DFT results

monoclinic rubidium tetrabromoaurate(III) (P2₁/c) by DFT (PBEsol) → V/N 33.2 Å³/atom; vs experimental value: volume 33.87 Å³/atom (diffraction)
tetragonal potassium thallium tantalum sulfide KTl₂TaS₄ (I4̄2m) by r2SCAN+rVV10 → V/N 28.0 Å³/atom
trigonal Al₃B₄N (P3m1) by r2SCAN meta-GGA → V/N 9.7 Å³/atom
rhombohedral Li-Ga compound Li₃Ga₂ (R3̄m) by r2SCAN meta-GGA → V/N 14.9 Å³/atom; vs experimental value: volume 15.30 Å³/atom (diffraction)
beta-Sn (I41/amd), +2% biaxial strain in the (001) plane by GFN1-xTB (tight binding) → V/N 23.0 Å³/atom; vs experimental value: unstrained Sn (I41/amd): volume 27.05 Å³/atom (diffraction)
monoclinic ordered PbSe₀.₆Te₀.₄ (C2/m) by PET-OMat-S (machine-learned potential) → V/N 32.1 Å³/atom
cubic copper titanium oxide Cu₃Ti₄O₁₂ (Im3̄) by DFT (PBEsol) → V/N 10.3 Å³/atom
B2 MgAg by DFT-LDA → V/N 16.9 Å³/atom; vs experimental value: volume 18.16 Å³/atom (diffraction)
rock-salt NbC (Fm-3m), +1.5% uniaxial strain along [001] by r2SCAN meta-GGA → V/N 11.4 Å³/atom; vs experimental value: unstrained NbC (Fm-3m): volume 11.16 Å³/atom (diffraction)
cubic indium tantalum oxide InTaO₃ (Fd3̄m) by r2SCAN meta-GGA → V/N 14.8 Å³/atom
delta′-LiAl3 (Pm-3m) by r2SCAN+rVV10 → V/N 15.9 Å³/atom
B2 BePd (Pm3̄m) by DFT (PBEsol) → V/N 10.9 Å³/atom; vs experimental value: volume 11.13 Å³/atom (diffraction)
hcp yttrium by DFT (PBEsol) → V/N 31.3 Å³/atom; vs experimental value: volume 33.01 Å³/atom (diffraction)
orthorhombic potassium copper sulfide KCuS (Pnma) by DFT (PBEsol) → V/N 28.7 Å³/atom
cubic Zr-Mo compound ZrMo (Pm3̄m) by r2SCAN meta-GGA → V/N 18.5 Å³/atom
orthorhombic osmium(IV) sulfide (Pnnm) by DFT-LDA → V/N 15.2 Å³/atom; vs experimental value: OsS2 (Pa-3): volume 14.79 Å³/atom (diffraction)
cubic calcium palladium hydride CaPd₇H₂ (Fm3̄m) by r2SCAN meta-GGA → V/N 13.1 Å³/atom
K2Na2ZnSb2 (R-3m) by r2SCAN+rVV10 → V/N 36.0 Å³/atom
trigonal lithium neptunium oxide Li₅NpO₆ (P3₁12) by r2SCAN meta-GGA → V/N 9.5 Å³/atom
TiNb2S6 (Cm) by optB86b-vdW → V/N 19.3 Å³/atom
Li2BaGeSe4 (I-42m) by r2SCAN+rVV10 → V/N 25.4 Å³/atom
trigonal Li-Sm-Bi compound Li₃SmBi₂ (P3̄m1) by DFT (PBE) → V/N 23.4 Å³/atom; vs experimental value: volume 22.88 Å³/atom (200 K, diffraction)
rhombohedral Ba₂BiTaO₆ by DFT (PBEsol) → V/N 15.5 Å³/atom
BiTaO4 (Pnna) by r2SCAN meta-GGA → V/N 13.9 Å³/atom; vs experimental value: volume 13.72 Å³/atom (diffraction)